Simulation summary

* B2AsP (space group Pna21): HSE06 calculated Eg (direct) 1.82 eV
* RbMgHfF7 (space group Cmcm): r2SCAN calculated Eg (direct) 7.63 eV
* (BrCl)2(BrF3) (space group P1): HSE06 calculated Eg (direct) 3.16 eV
* orthorhombic TlCuHgTe2 (space group #62): HSE06 calculated Eg (direct) 0.66 eV
* trigonal AgScP2S6 (space group #163): HSE06 calculated Eg (direct) 2.98 eV
* monoclinic Sr2SnB6S12 (space group #9): HSE06 calculated Eg (direct) 3.04 eV, calculated energy gap including spin-orbit interaction 3.00 eV
* cubic BiOF (space group #198): HSE06 calculated Eg (direct) 4.42 eV [observed: BiOF (P4/nmm): band gap 3.6 eV (approximate value)]
* chalcopyrite AgInSe2: HSE06+D3 calculated Eg (direct) 1.00 eV, theoretical density 5.87 g/cc, energy above the lowest-energy combination of other phases -19 meV per atom [observed: band gap 1.23 eV (chalcopyrite, 100 K, optical absorption), density 5.81 g/cm³ (chalcopyrite, X-ray)]
* monoclinic Li2RuO4 (space group #7): HSE06 calculated Eg (direct) 2.60 eV
* wurtzite LiF (space group #186): HSE06 calculated Eg (direct) 10.02 eV [observed: LiF (Fm-3m): band gap 14.2 eV]
* rhombohedral Ba2LaBiO6 (space group #148): r2SCANh calculated Eg (direct) 3.77 eV, theoretical density 7.05 g/cc, energy above the lowest-energy combination of other phases -65 meV per atom [observed: Ba2LaBiO6 (monoclinic double perovskite, C2/m): optical gap 1.77 eV (powder, diffuse reflectance)]
* monoclinic FePdF6 (space group #12): r2SCAN+U calculated Eg (direct) 0.36 eV
* Li2SeI6 (space group C2/m): HSE06 calculated Eg (direct) 1.68 eV
* tetragonal RaThO3 (space group #127): HSE06 calculated Eg (direct) 4.71 eV
* tetragonal TeO2 (space group #113): HSE06 calculated Eg (direct) 4.92 eV, calculated energy gap including spin-orbit interaction 3.81 eV [observed: TeO2 (alpha-TeO2 (paratellurite), P41212): smallest direct gap 3.79 eV (powder, diffuse reflectance spectroscopy); TeO2 (α, P41212): optical gap 3.75 eV]
* orthorhombic CsTlOF2 (space group #36): HSE06 calculated Eg (direct) 3.91 eV, theoretical density 6.05 g/cc
* YInSe2 (space group R-3m): HSE06 calculated Eg (direct) 2.06 eV
* hexagonal WSeS (space group #187): HSE06 calculated Eg (direct) 1.30 eV [observed: WSeS (alloy, P63/mmc): optical gap 1.77 eV (1 layer, micro-photoluminescence peak)]
* orthorhombic Cs2RbIrCl6 (space group #65): r2SCAN+rVV10 calculated Eg (direct) 1.76 eV
* RbCuS (space group P63/mmc): HSE06 calculated Eg (direct) 1.49 eV
* tetragonal Pd2OF2 (space group #141): HSE06 calculated Eg (direct) 2.92 eV
* CsInBr3 (space group P21/c): HSE06 calculated Eg (direct) 3.93 eV
* monoclinic Rb2Au2ZnAs2 (space group #12): HSE06 calculated Eg (direct) 2.42 eV
* CdAu2O4 (space group I41/a): HSE06 calculated Eg (direct) 2.98 eV
* monoclinic BiSbF6 (space group #6): HSE06 calculated Eg (direct) 5.96 eV, calculated energy gap including spin-orbit interaction 4.73 eV
* orthorhombic K2AuSb (space group #63): HSE06 calculated Eg (direct) 1.58 eV, theoretical density 4.76 g/cc, energy above the lowest-energy combination of other phases -45 meV per atom
* monoclinic TlGeI2Br (space group #8): HSE06 calculated Eg (direct) 1.01 eV
* triclinic ZrCl2 (space group #2): r2SCAN+D4 calculated Eg (direct) 0.40 eV
* trigonal GaAlN2 (space group #156): HSE06 calculated Eg (direct) 3.92 eV
* orthorhombic NaZnScSe3 (space group #62): HSE06 calculated Eg (direct) 2.49 eV
* triclinic Li3BiBrCl5 (space group #1): HSE06 calculated Eg (direct) 4.89 eV
* monoclinic NiP2: r2SCANh calculated Eg (direct) 1.19 eV, theoretical density 4.57 g/cc [observed: optical gap 0.73 eV (300 K, direct), density 4.62 g/cm³]